When indium metal (In) (space group I4/mmm) ((110) in-plane biaxial strain of +1.5%) is calculated with PBEsol, the volume is 25.5 Å³/atom. When unstrained In (I4/mmm) is measured, the volume is 25.49 Å³/atom (diffraction). When GaBAsSb (space group R3m) is calculated with PBEsol, the volume is 20.2 Å³/atom. We ran r²SCAN on spinel MnSc2Se4 and found that its volume is 24.6 Å³/atom. We ran PBEsol on rutile tin(IV) oxide (space group P4_2/mnm) and found that its volume is 12.2 Å³/atom. In the lab, SnO2 (P42/mnm) shows a volume of 11.92 Å³/atom (diffraction). When LiScPd3 intermetallic (space group Cmmm) is calculated with r²SCAN, the volume is 15.3 Å³/atom. We ran r²SCAN on Ca2ScAsO6 (space group R-3) and found that its volume is 11.2 Å³/atom. We ran r²SCAN on KCuF4 (space group Cmcm) and found that its volume is 14.4 Å³/atom. We ran r²SCAN on Ni2Sb (nickel antimonide) (space group Pnma) and found that its volume is 13.9 Å³/atom. When sylvanite AgAuTe4 is calculated with vdW-DF3-opt2, the volume is 27.9 Å³/atom. When AgAuTe4 (P2/c) is measured, the volume is 27.76 Å³/atom (diffraction). When PbReO4I (space group P3m1) is calculated with r²SCAN+rVV10, the volume is 24.5 Å³/atom. We ran SevenNet-0 (machine-learned potential) on platinous sulfide (PtS) (space group P4_2/mmc) (uniaxially strained by -0.5% along [001]) and found that its volume is 19.2 Å³/atom. As measured, unstrained PtS (P42/mmc) has a volume of 18.36 Å³/atom (diffraction). When delafossite silver indium oxide (space group R-3m) is calculated with revPBE+D3(BJ), the volume is 14.9 Å³/atom. Experimentally, AgInO2 (R-3m) has a volume of 14.63 Å³/atom (diffraction). We ran r²SCAN on LiAgCoF6 (lithium silver cobalt fluoride) (space group C2/c) and found that its volume is 11.4 Å³/atom. When rock-salt gallium monotelluride is calculated with r²SCAN, the volume is 25.1 Å³/atom. Experimentally, GaTe (C2/m) has a volume of 29.94 Å³/atom (diffraction). We ran AM05 on AlBN2 (space group P3m1) and found that its volume is 8.2 Å³/atom. We ran PBEsol on NbMoN2 (space group Imm2) and found that its volume is 10.3 Å³/atom. We ran r²SCAN on Ti2ReIn intermetallic (space group Fm-3m) and found that its volume is 16.6 Å³/atom. When Ga2AlBN4 (space group P-42m) ((001) in-plane biaxial strain of +1.5%) is calculated with PET-OMat-S+D3(BJ) (machine-learned potential), the volume is 9.8 Å³/atom. When Ti5Sn3 intermetallic (space group P6_3/mcm) ((0001) in-plane biaxial strain of -2.4%) is calculated with PET-OMat-S (machine-learned potential), the volume is 18.5 Å³/atom. When unstrained Ti5Sn3 (P63/mcm) is measured, the volume is 19.13 Å³/atom (diffraction). We ran PBEsol on LaMo2B2 (lanthanum molybdenum boride) (space group I4/mmm) and found that its volume is 15.1 Å³/atom. We ran PBEsol on Ti3RuOs2 (space group P-3m1) and found that its volume is 14.3 Å³/atom. When fcc gold is calculated with LDA, the volume is 16.5 Å³/atom. As measured, it has a volume of 16.96 Å³/atom (diffraction). When LiAgO2 (lithium silver oxide) (space group C2/m) is calculated with r²SCAN, the volume is 10.9 Å³/atom. When LaOCl (space group P4/nmm) (at 1.5 GPa) is calculated with PET-MAD-S 1.6 (machine-learned potential), the volume is 19.1 Å³/atom. Experiment gives LaOCl (P4/nmm) at ambient pressure a volume of 19.46 Å³/atom (diffraction). We ran r²SCAN on CsCl-type ScRu ((001) in-plane biaxial strain of +0.5%) and found that its volume is 16.4 Å³/atom. As measured, unstrained ScRu (Pm-3m) has a volume of 16.43 Å³/atom (diffraction). When YCu3Te3 (space group R-3) is calculated with r²SCAN, the volume is 23.9 Å³/atom. We ran r²SCAN on CsAgCl2 (cesium silver chloride) (space group Pa-3) and found that its volume is 38.1 Å³/atom. In experiments on CsAgCl2 (Cmcm), the volume is 29.84 Å³/atom (diffraction). When PbSiC2 (space group R3m) is calculated with CHGNet 0.3.0+D3(BJ) (machine-learned potential), the volume is 13.8 Å³/atom. When LiNi2Sn intermetallic (space group Fm-3m) is calculated with PBEsol, the volume is 12.9 Å³/atom. In experiments on it, the volume is 13.25 Å³/atom (diffraction). When SrGaSnH (strontium gallium tin hydride) (space group P3m1) (uniaxially strained by +1.5% along [0001]) is calculated with PBEsol, the volume is 21.5 Å³/atom. When unstrained SrGaSnH (P3m1) is measured, the volume is 22.59 Å³/atom (diffraction). When La2SnSb3 (lanthanum tin antimonide) (space group P-4m2) is calculated with r²SCAN+rVV10, the volume is 30.3 Å³/atom. We ran PBEsol on L12 ScPd3 (space group Pm-3m) and found that its volume is 15.3 Å³/atom. Experiment gives ScPd3 (Pm-3m) a volume of 15.50 Å³/atom (diffraction).